DFT results

DFT (PBEsol) run on L12 ScGa3 finished: isotropic Poisson ratio (VRH) = 0.275, polycrystalline longitudinal sound velocity = 4.726 km s⁻¹, polycrystalline shear wave velocity = 2.633 km s⁻¹, Debye temperature from elastic constants = 342.1 K
r²SCAN+rVV10 run on CuCl [Pa-3] finished: D_calc = 4.85 g/cm³, atomization energy per atom = 3.30 eV atom⁻¹; vs measured: CuCl (F-43m): cohesive energy = 143 kcal/mol; CuCl (nantokite, F-43m): density = 4.14 g/cm³ (measured specific gravity)
DFT (PBEsol) run on TiCu4Au [F-43m] finished: ω_ln = 16.4 meV, defect-free London length λ_L = 70 nm, intrinsic coherence length ξ_0 = 67 nm, superconducting gap anisotropy on the Fermi surface = 47 %, λ × mean-squared phonon energy = 217 meV²
DFT (PBEsol) run on RhCuAg2 [P4/mmm] finished: min. optical phonon freq. at Γ (imag. as negative) = 93.97 1/cm
r²SCAN+rVV10 run on KTi4S8 [I4/m] finished: net transport spin polarization along the majority-spin direction = 0.0 %, rms group velocity of electrons at the Fermi energy = 2.56 10⁵ m/s, lowest Drude plasma frequency in any crystal direction = 0.89 eV, ρλ product = 44.2 10⁻¹⁶ Ω m², ρλ along the best axis = 18.7 10⁻¹⁶ Ω m², ρ × λ (worst-case axis) = 139.6 10⁻¹⁶ Ω m²
DFT (PBEsol) run on Pt2Tl [P6/mmm] finished: D_calc = 16.15 g/cm³, N(E_F) = 0.66 per eV per atom
DFT (PBE) run on Sr3VO4F [I4/mcm] finished: largest atom-resolved magnetic moment = 1.27 μ_B, net magnetization = 0.17 T, spin polarization ratio at the Fermi energy (absolute value) = 100 %, energy of the lowest non-ferromagnetic order relative to the ferromagnetic state = 8 meV per magnetic atom
DFT (r2SCAN) run on Cs2Pb2Si4O11 [C2/m] finished: D_calc = 4.67 g/cm³, decomposition energy (negative if stable) = 20 meV atom⁻¹, atomization energy per atom = 5.53 eV atom⁻¹
r²SCAN+U run on NaLiV2O4 [C2/m] finished: D_calc = 4.19 g/cm³, decomposition energy (negative if stable) = 4 meV atom⁻¹
DFT (r2SCAN) run on rock-salt ScAs [Fm-3m], +2% biaxial strain in the (001) plane finished: c-axis resistivity scaling figure of merit (ρ_0λ) = 54.42 10⁻¹⁶ Ω m², E_strain = 10.84 meV atom⁻¹, average in-plane stress (tensile positive) = 4.018 GPa
DFT (r2SCAN) run on GdPt2Cd5 [Amm2] (remark: the magnetic order is undecided) finished: largest atom-resolved magnetic moment = 7.07 μ_B, net magnetization = 0.00 T, spin polarization ratio at the Fermi energy (absolute value) = 0.0 %, energy of the lowest non-ferromagnetic order relative to the ferromagnetic state = -3 meV per magnetic atom
DFT (r2SCAN) run on CaGa2Ge2O8 [P-1] finished: D_calc = 4.59 g/cm³, decomposition energy (negative if stable) = 84 meV atom⁻¹, atomization energy per atom = 5.08 eV atom⁻¹
DFT (PBEsol) run on wurtzite BP [P63mc] finished: min. optical phonon freq. at Γ (imag. as negative) = 209.7 1/cm, mean phonon thermal conductivity κ_ph at a temperature of 300 K = 436.4 W m-1 K-1, phonon thermal conductivity κ_ph in the plane normal to c at 300 K = 467.4 W m-1 K-1, c-axis lattice thermal conductivity at 300 K = 374.4 W m-1 K-1, average lattice thermal conductivity of the isotopically pure crystal at 300 K = 476.6 W m-1 K-1; vs measured: BP (F-43m): thermal conductivity = 540 W/(m K); BP (cubic, F-43m): thermal conductivity = 500 W/(m K) (298 K)
DD-r²SCANH with spin-orbit coupling run on Rb2Zn2W3O12 [R3] finished: theoretical energy gap = 7.57 eV
DFT-LDA run on ZrTiSe4 [P2/m], 2D slab, 1-layer slab finished: energy of cleavage = 0.27 J/m^2
r²SCAN, of the electrons alone, at long wavelengths run on AlC2N3Te [Pmmn] finished: refractive index anisotropy (Δn) = 0.486, refractive index = 2.046
DFT (r2SCAN) run on barium ruthenium trioxide (BaRuO3) [P6_3/mmc] finished: D_calc = 6.56 g/cm³, decomposition energy (negative if stable) = 25 meV atom⁻¹, atomization energy per atom = 5.39 eV atom⁻¹
PET-OMAD-S (machine-learned potential) run on zinc blende boron nitride, external pressure of 5 GPa finished: bulk modulus K = 384 GPa; vs measured: BN (zinc blende, F-43m) at ambient pressure: bulk modulus = 400 GPa (Brillouin scattering)
DFT (PBE) run on K3Si2F11 [I4/mmm] finished: theoretical E_g^dir = 6.92 eV
r²SCAN+rVV10 run on BiAuTe [C2/c] finished: rigidity modulus = 21.9 GPa, Young's modulus E = 55.6 GPa
HSE06@PBE run on rock-salt CaTe [Fm-3m], at 0.5 GPa finished: theoretical smallest valence-to-conduction band gap at the same k-point = 3.542 eV
DFT (PBEsol) run on 2H-carborundum [P6_3mc], (0001) biaxial strain, ε = +1.5% (remark: without LO-TO splitting) finished: ω_max(Γ) = 816 1/cm; vs measured: unstrained SiC (3-layer polytype, F-43m): highest zone-centre phonon = 795 cm⁻¹ (Raman)
WC run on Hf2N2S [P-3m1], external pressure of 12 GPa finished: theoretical smallest valence-to-conduction band gap at the same k-point = 1.912 eV
r²SCAN+U run on CoMnF4 [I41md] finished: largest atom-resolved magnetic moment = 4.23 μ_B, net magnetization = 0.00 T, energy of the lowest non-ferromagnetic order relative to the ferromagnetic state = -20 meV per magnetic atom
SevenNet-0 (machine-learned potential) run on Cu3Mg3P4 [P-43m] finished: ΔH_f = -0.27 eV atom⁻¹
PET-OMAD-S (machine-learned potential) run on rock salt titanium monoboride [Fm-3m] finished: bulk modulus K = 169 GPa
PET-OMAD-S (machine-learned potential) run on Rb3LiI4 [Pm-3m] finished: cell volume per atom = 44.4 Å³/atom
DFT (r2SCAN) run on Nb3SnS8, sheet finished: workfunction = 5.55 eV
DFT (r2SCAN) run on LiMgBN2 [I-4m2] finished: D_calc = 1.85 g/cm³, decomposition energy (negative if stable) = -17 meV atom⁻¹, atomization energy per atom = 4.89 eV atom⁻¹; vs measured: LiMgBN2 (tetragonal): density = 1.81 g/cm³ (X-ray density)
DFT (r2SCAN) run on Li4NiSn [P6/mmm] finished: D_calc = 3.76 g/cm³, atomization energy per atom = 2.58 eV atom⁻¹, N(E_F) = 0.41 per eV per atom
DFT (PBEsol) run on HfTaC2 [P4/nmm], 2/2 SL finished: intrinsic resistivity at 300 K = 22.8 μΩ·cm
DFT (r2SCAN) run on UOTe [P4/nmm] finished: ΔH_f = -2.41 eV atom⁻¹